DFT results

compound; space group; system; theory; cell volume per atom [A^3/atom]; experiment
C20H18N4NiO6; #2; -; r2SCAN+rVV10; 8.8; -
Ti2RhNiAg2Al2; #42; -; GGA-PBEsol; 14.8; -
SrPd6Al4; #187; -; r²SCAN; 16.6; -
Ho(IO3)3; P21/c; -; r²SCAN; 15.1; -
Ra2Sb2O7; #2; -; r²SCAN; 19.0; -
Y2NiZn; #38; -; r²SCAN; 21.8; -
ErYO2Br2; P4mm; -; r2SCAN+rVV10; 19.9; -
CuCdAuSiTe4; #16; -; HSE06+D3; 30.1; -
Mg2PdCu; #123; -; r²SCAN; 15.5; -
Cs2RbMg3H9; #166; -3% uniaxial strain along [11-20]; SG4; 15.3; -
Na2SeS; P-6m2; -; r²SCAN; 23.6; -
MnP-type IrSi; #62; -; SevenNet-0 (machine-learned potential); 14.6; volume 13.99 Å³/atom (diffraction)